Be5Ga2N2S5 (space group R3m)
functional: HSE06 with spin-orbit coupling where it matters, over all directions
CBM effective mass: 0.40 m0

SiO2 (space group I-42d)
functional: r2SCAN meta-GGA
highest Γ-point phonon frequency without LO–TO splitting: 1211 cm⁻¹
fraction of the full-spectrum IR intensity in the strongest line between 770 and 1250 cm⁻¹: 28 %
IR intensity of the strongest mode between 770 and 1250 cm⁻¹: 747 km/mol per formula unit
total IR intensity per unit volume between 770 and 1250 cm⁻¹: 60.68 km/mol per Å³
wavenumber of the most intense infrared band in the 770–1250 cm⁻¹ region: 1071 cm⁻¹
measured: SiO2 (rutile (stishovite), P42/mnm): highest zone-centre phonon = 967 cm⁻¹ (Raman scattering)

La3Co2B2N3 (space group I4/mmm), (001) surface, ending in N over La
functional: r2SCAN meta-GGA
workfunction: 2.0 eV

SrAgF4 (space group I4/mcm)
functional: r2SCAN meta-GGA
F_vib(50 K): 40 meV atom⁻¹
F_vib(100 K): 37 meV atom⁻¹
F_vib(200 K): 21 meV atom⁻¹
F_vib(298 K): -4 meV atom⁻¹
F_vib(600 K): -124 meV atom⁻¹
F_vib(1000 K): -341 meV atom⁻¹

SnTe2 (space group P6_3mc)
functional: rev-vdW-DF2
V/N: 31 Å^3/atom

a-O66.67Hf16.67Si16.67, oxygen vacancy, ⟨…⟩ over sites
functional: HSE06 hybrid DFT
remark: this method missed its lab check; a learned potential made the glass; only 5 of 12 sites gave a value
vertical level position in the gap measured from E_V, charge change -1 to -2: 6.50 eV
E_CBM − ε_vert(-1→-2): -0.58 eV

K3Gd(PO4)2 (space group P2_1/m), evaluated at temperature T = 300 K
functional: r2SCAN meta-GGA
intragranular κ_lat along the a axis (grain size 100 nm): 0.87 W/(m·K)
lattice contribution to the thermal conductivity along b within one grain of size 100 nm: 1.3 W/(m·K)
κ_L ∥ c (within one 100 nm grain): 1.1 W/(m·K)

BaCaPdO4 (space group P2/m)
functional: vdW-DF3-opt1
polycrystalline shear modulus in the Voigt-Reuss-Hill approximation: 44.03 GPa
Young's modulus (Voigt–Reuss–Hill average): 114.4 GPa
frequency of the highest optical mode at Γ in the computed cell: 490.3 cm⁻¹
energy relative to the composition-weighted average of Ba2PdO4 and Ca2PdO4 in their Cmmm forms: -5.415 meV atom⁻¹
ν_H: 0.299
v_L (polycrystal): 5.551 km/s